r2SCAN+rVV10 run on (2 0 1) orthorhombic Ag3VSe2S2 surface (Cmm2), Se termination above Se and 3 Ag and, on the other side, 2 S termination above V finished: mean surface energy γ = 0.58 J/m2, directionally averaged mean tensile surface stress f = 0.5 N/m
r²SCAN run on orthorhombic Ta6VMn5 (Cmmm) finished: average atomic basin volume of tantalum from Bader analysis = 15.2 Å^3, average atomic basin volume of vanadium from Bader analysis = 11.5 Å^3, average atomic basin volume of manganese from Bader analysis = 14.0 Å^3
r2SCAN+U run on tetragonal Mg30MnTiO32 (P4/mmm) finished: manganese site moment = 4.20 μ_B, titanium site moment = -1.34 μ_B
r2SCAN+U+rVV10 run on hexagonal CsNiBr3 (cesium nickel bromide) (P6_3/mmc) finished: net spin moment = 0.00 μ_B/atom
LDA run on Ta4ReTe10 (Cm), +1% biaxial strain in the (001) plane finished: DOS within ~0.4 eV of E_F = 0.536 states/eV per atom
r²SCAN run on orthorhombic KFe4N4 (Cmmm) finished: largest site-resolved magnetic moment = 2.42 μ_B, magnetic polarization J = 0.00 T, Fermi-level spin polarization magnitude = 0.00 %, min(E_non-FM) − E_FM = -146.4 meV per magnetic atom
r2SCAN + spin-orbit coupling run on BaCaAl4O8 (P-31m), holes finished: peak thermoelectric power factor per relaxation time at 300 K = 13 ×10¹⁰ W/(m K² s), peak thermoelectric power factor per relaxation time at 600 K = 20 ×10¹⁰ W/(m K² s), peak thermoelectric power factor per relaxation time at 900 K = 22 ×10¹⁰ W/(m K² s)
r²SCAN run on monoclinic Sr2AgSi2 (C2/m) finished: Sr 4d PDOS at E_F (states/eV/Sr atom) = 0.41, Ag 4d PDOS at E_F (states/eV/Ag atom) = 0.070, Si 3p PDOS at E_F (states/eV/Si atom) = 0.61
r²SCAN run on Sc14ZrTi (Amm2) finished: elastic stiffness C44 = 34.3 GPa, elastic stiffness C55 = 37.6 GPa, elastic stiffness C66 = 37.3 GPa
r2SCAN shifted to the HSE06 gap run on Li3PaTi4O12 (Im-3) finished: refractive index n (λ → ∞) = 2.35, ε_inf = 5.53, refractive index at a wavelength of 589 nm = 2.46, constringence = 16, photon energy at which the direct absorption coefficient reaches 1 μm⁻¹ = 3.52 eV, calculated optical absorption onset relative to E_g = 0.41 eV
r²SCAN run on monoclinic Na2Cr2SbS6 (C2/m) finished: chromium site moment = 2.68 μ_B, antimony site moment = -0.09 μ_B
HSE06 + spin-orbit coupling run on vacancy-ordered double perovskite cesium hexachlorostannate, hole carriers finished: peak thermoelectric power factor per relaxation time at 300 K = 21 ×10¹⁰ W/(m K² s), peak thermoelectric power factor per relaxation time at 600 K = 31 ×10¹⁰ W/(m K² s), peak thermoelectric power factor per relaxation time at 900 K = 36 ×10¹⁰ W/(m K² s)
r2SCAN+D3(BJ) run on Hf3Te2 (I4/mmm), Ti substituting for Hf (10-fold site), 3.7% Ti finished: DOS within ~0.4 eV of E_F = 0.522 states/eV per atom
HSE06 run on rhombohedral Y8Ge3CTe4 (R-3m) finished: calculated band gap = 0.00 eV
MACE-MPA-0 (machine-learned potential) run on FeB-type hafnium monosilicide (Pnma), +1.5% biaxial strain parallel to (100) (remark: without LO-TO splitting) finished: highest optical phonon frequency at Γ = 330 cm-1
r²SCAN run on tetragonal NiPd6Sn (P4/mmm) finished: DOS(E_F) = 0.90 per eV per atom
PBEsol run on orthorhombic TiNb2Mo3 (Cmmm), +1.5% biaxial strain parallel to (010) finished: calculated band gap = 0.00 eV
Boltzmann equation in r2SCAN run on cubic BaSnO3 (Pm-3m) finished: r2SCAN BTE coherent share of κ_lat at 300 K = 4.00 %, anisotropy factor κ_lat(max)/κ_lat(min) at T = 300 K from the BTE with the r2SCAN meta-GGA = 1.00, lattice thermal conductivity along the least conductive direction at 300 K (r2SCAN) = 8.45 W m⁻¹ K⁻¹, mean phonon Γ/ω at 300 K (r2SCAN BTE) = 2.30 %, isotropic average of the lattice thermal conductivity tensor at 300 K (Boltzmann transport, r2SCAN meta-GGA) = 8.45 W m⁻¹ K⁻¹; vs measured: thermal conductivity 13.2 W/(m K) (single crystal, 300 K, 3-omega)
r²SCAN run on Ca4Bi6O13 (Amm2) finished: elastic stiffness C11 = 137 GPa, elastic stiffness C12 = 35.8 GPa, elastic stiffness C13 = 50.7 GPa, elastic stiffness C22 = 88.3 GPa, elastic stiffness C23 = 33.0 GPa, elastic stiffness C33 = 131 GPa
r2SCAN+U run on ZnFe(PO4)2 (P21/m), at 600 K finished: frequency below which phonons contribute 50% of κ_L in 100 nm grains = 62 cm-1, frequency below which phonons contribute 90% of κ_L in 100 nm grains = 215 cm-1
r²SCAN run on monoclinic Be2HgZnTeSe3 (Cm), +0.8% biaxial strain parallel to (001) finished: calculated band gap = 0.98 eV
r²SCAN run on triclinic Ba4La3F17 (P1), hole trapped by its own lattice distortion finished: trapping energy = 1.97 eV, height of the level above the top of the valence band = 4.54 eV, lattice deformation energy = 2.57 eV
r²SCAN run on (1 1 -2) monoclinic CuCdAlS3 surface (Cm) finished: surface energy = 0.57 J/m2
r²SCAN run on monoclinic K2CdThS4 (P2/m) finished: volumetric mass density = 4.299 g cm⁻³, nearest-neighbor distance averaged over all atoms = 2.876 Å, lattice parameter a = 6.988 Å, b-axis length = 4.137 Å, lattice parameter c = 7.781 Å, ∠(a, c) of the conventional cell = 108.9 deg
PBEsol run on (1 0 0) orthorhombic MgCdZn3Te5 surface (Imm2), 4.4 Å thin film finished: surface energy = 0.27 J/m2
HSE06 run on UN (Fm-3m) finished: cell volume per atom = 14.9 A^3/atom; vs measured: volume 14.62 Å³/atom (diffraction)
r2SCAN+rVV10 run on AmIF (P4/nmm) finished: energy above the ground-state hull = 0.0 meV atom⁻¹, cohesion energy = 4.45 eV atom⁻¹, volumetric mass density = 8.48 g cm⁻³, heat of formation with spin-orbit effects included = -2.711 eV atom⁻¹
GW (G₀W₀@r2SCAN) run on ZrVO4 (P2/c) finished: calculated band gap = 1.86 eV
r2SCAN+U run on triclinic La5Mo4O16 (P1) finished: net spin moment = 0.12 μ_B/atom
r²SCAN run on Hf2Ni4ZnGa (P-31m) finished: volumetric mass density = 10.76 g cm⁻³, nearest-neighbor distance averaged over all atoms = 2.487 Å, lattice parameter a = 6.997 Å, lattice parameter c = 7.935 Å
r²SCAN run on orthorhombic Ca2PF (Pmmn) finished: ∂E_g/∂p = -32.5 meV/GPa, calculated slope of E_g versus the natural logarithm of volume = 1.93 eV, calculated change in the smallest direct energy gap per unit volumetric strain = 1.87 eV, K = 59.3 GPa
r²SCAN run on hexagonal Hf12CrSn5C6 (P-62m) finished: largest site-resolved magnetic moment = 3.85 μ_B, magnetic polarization J = 0.00 T, Fermi-level spin polarization magnitude = 0.00 %, min(E_non-FM) − E_FM = -22 meV per magnetic atom